Task: estimate the GGA-PBEsol result for rhombohedral lanthanum aluminate (R-3c, rhombohedral) (at 3 GPa).
Answer: cell volume per atom 10.6 Å3/atom
Measurements on LaAlO3 (R-3c) at ambient pressure find a volume of 10.85 Å³/atom (diffraction).

Task: estimate the PET-OMat-S (machine-learned potential) result for CdZnSe2 (P-4m2, tetragonal) (at 4 GPa).
Answer: cell volume per atom 24.8 Å3/atom

Task: estimate the PET-OMAD-S (machine-learned potential) result for silicon (at 4 GPa).
Answer: cell volume per atom 19.2 Å3/atom
As measured, Si (Fd-3m) at ambient pressure has a volume of 20.02 Å³/atom (diffraction).

Task: estimate the r²SCAN result for Tl (P63/mmc).
Answer: cell volume per atom 30.2 Å3/atom
In experiments on it, the volume is 28.04 Å³/atom (5 K, diffraction).

Task: estimate the r2SCAN+rVV10 result for HgVO3 (C2/m, monoclinic).
Answer: cell volume per atom 15.1 Å3/atom

Task: estimate the GGA-PBEsol result for T2-V5B2Si (+1.2% [100] uniaxial strain).
Answer: cell volume per atom 11.1 Å3/atom
Measurements on unstrained V5B2Si (I4/mcm) find a volume of 11.38 Å³/atom (diffraction).

Task: estimate the r2SCAN+rVV10 result for Tl4Bi3Cu3O8 (P1, triclinic).
Answer: cell volume per atom 18.6 Å3/atom

Q: What does r²SCAN give for Y2MnCo3 (R-3m, rhombohedral)?
A: The cell volume per atom is 16.3 Å3/atom.

Q: What does r2SCAN+rVV10 give for ScTaO2F4 (Amm2, orthorhombic)?
A: The cell volume per atom is 15.5 Å3/atom.

Task: estimate the r²SCAN result for Pb2Cu5O8 (Imm2, orthorhombic).
Answer: cell volume per atom 13.7 Å3/atom

Q: What does r2SCAN+rVV10 give for Tl4ICl3 (Pm, monoclinic)?
A: The cell volume per atom is 32.0 Å3/atom.

Task: estimate the r²SCAN result for vacancy-ordered double perovskite Rb2SnBr6 (Fm-3m).
Answer: cell volume per atom 34.6 Å3/atom

Q: What does WC give for WNbCSi (P3m1)?
A: The cell volume per atom is 13.1 Å3/atom.

Task: estimate the r²SCAN result for silver tungsten sulfide (I-42m, tetragonal).
Answer: cell volume per atom 25.5 Å3/atom

Q: What does r²SCAN give for La3Ag3As4 (C2/m, monoclinic)?
A: The cell volume per atom is 26.2 Å3/atom.

Q: What does r²SCAN give for Li5Si (P6/mmm, hexagonal)?
A: The cell volume per atom is 15.7 Å3/atom.

Q: What does AM05 give for zinc-blende CdSe (F-43m)?
A: The cell volume per atom is 28.5 Å3/atom.
As measured, CdSe (P63mc) has a volume of 28.05 Å³/atom (diffraction).

Q: What does GGA-PBEsol give for InSbNAs (P3m1)?
A: The cell volume per atom is 22.3 Å3/atom.

Task: estimate the r2SCAN+U result for manganese fluorosilicate (P312, trigonal).
Answer: cell volume per atom 11.3 Å3/atom

Q: What does GGA-PBE give for TiBF (Cmcm, orthorhombic)?
A: The cell volume per atom is 9.6 Å3/atom.

Q: What does r2SCAN+rVV10 give for MgIr2Al2 (I4/mmm, tetragonal)?
A: The cell volume per atom is 14.3 Å3/atom.

Task: estimate the r²SCAN result for MgCd2 (Pnma, orthorhombic) (spin polarization neglected).
Answer: cell volume per atom 21.2 Å3/atom

Task: estimate the r²SCAN result for ThBC (Cmcm) (no spin).
Answer: cell volume per atom 14.7 Å3/atom

Q: What does r2SCAN+rVV10 give for K2(BH4)Cl (P-4m2, tetragonal)?
A: The cell volume per atom is 16.4 Å3/atom.

Task: estimate the r²SCAN result for Ca3Cu2N3 (I4/mmm, tetragonal).
Answer: cell volume per atom 15.3 Å3/atom

Task: estimate the r2SCAN+U result for NiFeF6 (R32, rhombohedral).
Answer: cell volume per atom 11.7 Å3/atom

Task: estimate the GGA-PBEsol result for Sc3AlN4 (Cmmm, orthorhombic) (+1.6% equibiaxial strain in (001)).
Answer: cell volume per atom 10.8 Å3/atom

Q: What does GGA-PBEsol give for rock salt barium oxide (Fm-3m, cubic)?
A: The cell volume per atom is 20.7 Å3/atom.

Q: What does GGA-PBE give for BaZnSbH (P4/nmm, tetragonal)?
A: The cell volume per atom is 24.1 Å3/atom.

Task: estimate the r²SCAN result for AgAuI2 (I4/mcm).
Answer: cell volume per atom 28.2 Å3/atom

Task: estimate the PET-OMAD-S (machine-learned potential) result for Ti2Cd (I4/mmm, tetragonal).
Answer: cell volume per atom 17.6 Å3/atom
Experiment gives it a volume of 18.36 Å³/atom (diffraction).

Q: What does r²SCAN give for La2Cu8Zn9 (R-3m)?
A: The cell volume per atom is 15.2 Å3/atom.